{"formula": "C14 ZrAl2", "xc": "MS2", "formation enthalpy [eV per atom]": -0.6, "observed": "formation enthalpy -147 kJ/mol, or -0.5079 eV/atom (298.15 K, value recommended from a review of earlier thermodynamic measurements)"}
{"formula": "La3SbPO", "sg": "P2_1/m", "xc": "r²SCAN+rVV10", "imaginary part of the interband dielectric function at 0.5 eV": 11, "imaginary part of the interband dielectric function at 0.75 eV": 6.3, "imaginary part of the interband dielectric function at 1 eV": 5.6, "imaginary part of the interband dielectric function at 1.25 eV": 4.0, "imaginary part of the interband dielectric function at 1.5 eV": 3.8, "imaginary part of the interband dielectric function at 2 eV": 5.5}
{"formula": "Pt3Co2", "sg": "Cmmm", "xc": "DFT-PBEsol", "DOS within ~0.2 eV of EF [states/eV per atom]": 0.944, "near-EF spin polarization [%]": -61.91, "shear modulus (VRH average) [GPa]": 93.15, "Young's modulus (Voigt–Reuss–Hill average) [GPa]": 249.5, "largest on-site spin moment [μ_B]": 1.970, "Poisson's ratio (Hill)": 0.339}
{"formula": "ZrNb2Ga4", "sg": "I4/mmm", "xc": "DFT-r2SCAN", "450 nm reflectance [%]": 52, "550 nm reflectance [%]": 45, "633 nm reflectance [%]": 50, "650 nm reflectance [%]": 51}
{"formula": "Mg5ZnGa", "sg": "P4/mmm", "xc": "DFT-r2SCAN", "formation enthalpy [eV per atom]": 0.0}
{"formula": "Y3Mg2Au3Sn", "sg": "Amm2", "xc": "DFT-r2SCAN", "hyperbolic bandwidth [eV]": 0.00, "mean imaginary dielectric constant ε₂ due to interband transitions at wavelengths of 800 to 2500 nm": 32}
{"formula": "cubic LaPd3(100)/cubic SnTe(100) stack", "xc": "r²SCAN+rVV10", "smallest cross-interface atomic separation [Å]": 2.66, "interface dipole [eV]": 0.73}
{"formula": "LiPuOSe", "sg": "P4/nmm", "xc": "DFT-r2SCAN", "DOS effective mass md* of the conduction band [m_e]": 3.5, "NC (300 K) [cm^-3]": 1.7e+20, "energy distance to the next-lowest conduction band with the same spin orientation [eV]": 0.00, "absolute energy difference between the majority- and minority-spin conduction band edges [eV]": 1.30, "hole effective mass mh* [m_e]": 9.0, "valence-band density-of-states effective mass [m_e]": 7.9}